Calculated properties

monoclinic CH7N7O4 (Pc) / r2SCAN+rVV10 / electron effective mass: 20.00 electron masses
orthorhombic Sb2S3 (100)/cubic SiGe (110) stack / r2SCAN+rVV10 / work of separation: 0.98 J/m² / shortest distance across: 2.17 Å / interface dipole: -0.60 eV
MgPb2I6 (C2/m), +3% uniaxial strain along [010] / HSE12s / computed band gap: 3.12 eV
tetragonal CuAgLa2O2Se2 (P-4m2) / r2SCAN shifted to the HSE06 gap / refractive index at long wavelengths: 2.56 / electronic permittivity: 6.56 / refractive index at 589 nm: 2.76 / birefringence at long wavelengths: 0.031 / birefringence at 589 nm: 0.065 / onset of direct absorption at 1 per μm: 2.42 eV
RbAg2Br2Cl (P21/m) / r2SCAN+rVV10 / nearest neighbours (Ag–Cl): 2.61 Å / nearest neighbours (Ag–Br): 2.64 Å / nearest neighbours (Rb–Cl): 3.35 Å
Sr3FeN3 (P63/m), at 600 K / DFT (r2SCAN) (remark: metallic, and in good metals electrons carry most of the heat; the lattice part leaves out scattering by electrons, so may be too high) / lattice thermal conductivity within one 100 nm grain (a): 1.4 W/(m K) / lattice thermal conductivity within one 100 nm grain (b): 1.4 W/(m K) / lattice thermal conductivity within one 100 nm grain (c): 2.2 W/(m K)
tetragonal Cu2PdZr2 (P4/mbm) / DFT (r2SCAN) / field gradient Vzz (Zr): -5.24 ×10²¹ V/m² / field gradient's asymmetry (Zr): 0.19 / quadrupole coupling size (Zr): 22.3 MHz / highest NQR line (Zr): 6.65 MHz / field gradient Vzz (Pd): 9.48 ×10²¹ V/m² / field gradient's asymmetry (Pd): 0.00
Mg3Pt2In (Fd-3m) / DFT (r2SCAN) / wavelength (dip in reflectance): 450 nm / reflectance (dip in reflectance): 54 %
hexagonal Ca4N2ClI (P-6m2) / PET-OMat-S (machine-learned potential) (remark: without LO-TO splitting) / highest zone-center phonon: 471 cm⁻¹
tetragonal Cu2SrRaO4 (P4/mmm) / DFT (r2SCAN) / computed band gap: 0.00 eV
monoclinic BaH4O2Br2 (C2/c), neutral H vacancy defect (site 1 of 2), calculated in a cell of 36 atoms / hybrid DFT (HSE06) / computed widest gap near the Fermi level: 3.200 eV / computed gap between filled and empty levels: 2.472 eV / net spin moment of the cell: 1 μB / largest spin moment on one atom: 0.285 μB
hexagonal Sn3Sc5 (P63/mcm) / DFT (r2SCAN) / lattice constant a: 8.424 Å / lattice constant c: 6.094 Å; vs observed: a = 8.35, c = 6.055 Å (diffraction)
monoclinic CoCaSi2O6 (C2/c), T = 300 K / r2SCAN+U / median free path (heat carriers): 23 nm / median speed (heat carriers): 3.6 km/s / median lifetime (heat carriers): 5.8 ps
hexagonal AuRb (P-6m2), in the CsAu lattice / DD-r2SCANH / computed band gap: 3.34 eV
orthorhombic ZnCa2AsP (Cmc21) / DFT (r2SCAN) / powder d: 10.2 pm/V / largest d with pump and harmonic polarised alike: 20.4 pm/V / Miller ratio: 0.022 pm/V
non-crystalline Fe64Hf19B17 (at.%) / DFT (r2SCAN) (remark: a learned potential made the glass) / harmonic heat capacity (500 K): 0.329 J/(g K) / harmonic heat capacity (600 K): 0.333 J/(g K)
orthorhombic Cu2GeSeS2 (Imm2) / DFT (r2SCAN) / quadrupole coupling size (S): 22.4 MHz / highest NQR line (S): 11.2 MHz
orthorhombic Al2Ca3Si2 (Immm), mobile holes (h⁺) / HSE06 with spin–orbit coupling / Seebeck coefficient at 300 K (doping 1e+18 per cm³): 0 μV/K / Seebeck coefficient at 300 K (doping 1e+19 per cm³): 0 μV/K / Seebeck coefficient at 300 K (doping 1e+20 per cm³): 0 μV/K
CoCr2Te4 (C2/m) / DFT (r2SCAN) / states at Fermi level with spin-orbit coupling: 0.29 per eV per atom
MnInCrSe3 (Cmcm) / DFT (r2SCAN) / states at the Fermi level per eV per atom of its element (Mn 3d): 0.14 / states at the Fermi level per eV per atom of its element (In 5s): 0.14 / states at the Fermi level per eV per atom of its element (In 5p): 0.033 / states at the Fermi level per eV per atom of its element (Cr 3d): 0.26 / states at the Fermi level per eV per atom of its element (Se 4p): 0.14
tetragonal CuRb2F5 (P4/mmm), neutral Cu vacancy defect, 32-atom supercell, elemental reference states / hybrid DFT (HSE06) / formation energy: 8.81 eV
face-centered cubic K / DFT (r2SCAN) / interband ε2 (3 eV): 0.08 / interband ε2 (5 eV): 0.04
monoclinic NbP2 (C2/m), mobile holes (h⁺) / r2SCAN with spin–orbit coupling (remark: The undoped crystal's own electrons and holes change the coefficient by 10 μV/K or more up to 10²⁰ per cm³ at 300 K, up to 10²¹ at 600 K and up to 10²¹ at 900 K, and the second set's often at heavier doping and lower temperature too. Those values, of which some even have their sign reversed, hang on the overlap, and on giving electrons and holes the same relaxation time. r2SCAN can close a real gap. HSE06 gives these bands no gap) / Seebeck coefficient at 900 K (doping 1e+18 per cm³): -3 μV/K / Seebeck coefficient at 900 K (doping 1e+19 per cm³): -1 μV/K / Seebeck coefficient at 900 K (doping 1e+20 per cm³): 19 μV/K / Seebeck coefficient at 900 K (doping 1e+21 per cm³): 75 μV/K
Zr4CN3 (Pm-3m) / DFT (r2SCAN) / field gradient Vzz (C): 0.00 ×10²¹ V/m² / field gradient Vzz (N): 0.22 ×10²¹ V/m² / field gradient's asymmetry (N): 0.00 / quadrupole coupling size (N): 0.110 MHz / highest NQR line (N): 0.082 MHz
tetragonal Mg4Sb2N (I4/mmm), antimony-121 Mössbauer spectra / DFT (r2SCAN) / isomer shift against InSb (Sb): 0.50 mm/s / quadrupole coupling (Sb): 1.23 mm/s / field gradient Vzz (Sb): -2.81 ×10²¹ V/m² / field gradient's asymmetry (Sb): 0.00
rhombohedral Hf2SbTe2 (R-3m) / r2SCAN+rVV10 / volume: 28.1 Å³ per atom
Au (Fm-3m), +3% biaxial strain in the (111) plane / DFT (r2SCAN) (remark: doubtful) / energy relative to the unstrained cell: 7.638 meV/atom
orthorhombic Al10Rh2Mg (Cmcm) / DFT (r2SCAN) / volume: 15.9 Å³ per atom
trigonal Sn2As2Te5 (P-3m1), (0001) in-plane biaxial strain of -0.5% / hybrid DFT (HSE06) (remark: doubtful) / computed band gap: 0.28 eV
hexagonal RhY2Si3 (P63/mmc) / DFT (r2SCAN) / phonon energy below which half of the resistivity at 77 K lies: 17 meV
trigonal Ga3InN4 (P3m1), negative charge carriers (e⁻) / HSE06 with spin–orbit coupling / highest power factor over relaxation time (300 K): 1.7 ×10¹⁰ W/(m K² s) / highest power factor over relaxation time (600 K): 4.5 ×10¹⁰ W/(m K² s) / highest power factor over relaxation time (900 K): 8.1 ×10¹⁰ W/(m K² s)
Al in place of Ge at the interface of TiGe2(010) on Ge(001), 1.24×10¹⁴ per cm² / DFT (r2SCAN) (remark: the contact is strongly strained; an idealized interface; this method failed its lab check) / segregation energy (from the interior of Ge): -0.51 eV / segregation energy (from the interior of TiGe2): -0.06 eV / partition energy (inside TiGe2 less inside Ge): -0.44 eV